## Cu1 S1 Te1 Y1 (No. 14)
DFT-HSE06 results
a-axis length: 6.330 angstrom
cell parameter along the b axis: 7.410 angstrom
unit cell dimension c: 7.393 angstrom
theoretical density: 5.989 g/cm3
average nearest-neighbor distance ⟨dNN⟩: 2.491 angstrom
conventional unit cell angle β: 93.41 °

## Ca2Ge (Pnma)
BLYP results
a-axis length: 7.817 angstrom
cell parameter along the b axis: 4.880 angstrom
unit cell dimension c: 9.142 angstrom
experiment: a = 7.734, b = 4.834, c = 9.069 Å (diffraction, on the paper's own axes)